With GGA-PBE, we obtain for a (01-12)-oriented surface of CeZrOs4 [P-3m1] a WF of 3.69 eV.
Calculations on CaY2Te3 [C2/m] with r2SCAN+rVV10, for the best-conducting or the mean polarisation yield an energy of the first plasmon for the polarisation of highest conductivity or averaged over polarisations of 1.82 eV.
With r2SCAN+U, we obtain for Sr2CrO4 [I4/mmm] a cell volume per atom of 13.0 A^3/atom. As measured, Sr2CrO4 (Pna21) has a volume of 14.80 Å³/atom (diffraction).
Calculations on NaLi2P [Fm-3m] with GW (G0W0 from PBE) yield a calculated Eg of 2.35 eV.